In4Al2PAs5 (space group P3m1, trigonal) | LDA | calculated Eg^dir: 0.226 eV
InGa7Se7S (space group P3m1, trigonal), at p = 4.5 GPa | HSE06@PBE | calculated Eg^dir: 1.732 eV
2H-YCuO2, at p = 5 GPa | SCAN+rVV10 | calculated Eg^dir: 3.033 eV
TiSi3C4 (space group P3m1, trigonal), at p = 7.5 GPa | HSE06 | calculated Eg^dir: 2.171 eV
Sr4SnTe5 (space group I4/mmm, tetragonal), +0.75% uniaxial strain parallel to [001] | HSE06 | calculated Eg^dir: 1.208 eV
chalcopyrite MgSiN2 (space group I-42d, tetragonal) | HSE06 | calculated Eg^dir: 4.965 eV [measured: MgSiN2 (Pna21): smallest direct gap 6.35 eV (film, optical transmittance)]
Ga2AlP3 (space group I-4m2), +2% biaxial strain in the (001) plane | PBEsol | calculated Eg^dir: 1.375 eV
MgPbF6 (space group Fm-3m, cubic) | DD-r2SCANH | calculated Eg^dir: 9.166 eV